Calculated properties

Within EAM (force field), AlCu6Ti (No. 25) (remark: doubtful: it relaxed to a cell whose proportions differ from the given one's by over 8%; without LO-TO splitting) is found to have a top zone-centre optical mode of 291 1/cm. Within DFT (PBEsol), silver tetracyanoborate (No. 215) (uniaxially strained by -3% along [001], zero transverse strain) (remark: without LO-TO splitting) is found to have a top zone-centre optical mode of 2285 1/cm. Within PET-MAD-S 1.6 (machine-learned potential), SnAg2Te3 (No. 36) (remark: without LO-TO splitting) is found to have a top zone-centre optical mode of 187 1/cm. Within DFT (r2SCAN), CrB-type nickel monoboride (remark: without LO-TO splitting) is found to have a top zone-centre optical mode of 794 1/cm. FeCuSb (No. 129) was studied in DFT (r2SCAN) (remark: without LO-TO splitting), where its top zone-centre optical mode equals 244 1/cm. orthorhombic cadmium stannate ((100)-plane biaxial strain: +1.2%) was studied in hybrid DFT (HSE06) (remark: without LO-TO splitting), where its top zone-centre optical mode equals 622 1/cm. zero-dimensional perovskite tetracesium lead hexabromide (No. 167) was studied in rVV10 (remark: without LO-TO splitting), where its top zone-centre optical mode equals 123 1/cm. When Cs4PbBr6 (R-3c) is measured, the highest zone-centre phonon is 126 cm⁻¹ (film, Raman spectroscopy). CaMg2CrN4 (Pmn21) was studied in DFT (r2SCAN) (remark: without LO-TO splitting), where its top zone-centre optical mode equals 891 1/cm.